formula; space group; functional; average volume per atom [A^3/atom]; lab value
Cd2SiTe4; I-42m; vdW-DF3-opt2; 34; -
RaCm₂F₈; C2/m; r²SCAN; 16; -
SnK₂Br₄; P2₁2₁2; r2SCAN+rVV10; 35; -
V₅ZrO₃; P31m; GGA-PBEsol; 11; -
Ni₁₄CrTa; P4/mmm; r²SCAN; 11; -
Be₃ZnTe₄; Pmn2₁; HSE06+D3; 23; -
LiTlOs2O8; C2/m; r²SCAN; 16; -
body-centered cubic vanadium; -; MACE-MPA-0 (machine-learned potential); 13; volume 13.85 Å³/atom (300 K, diffraction)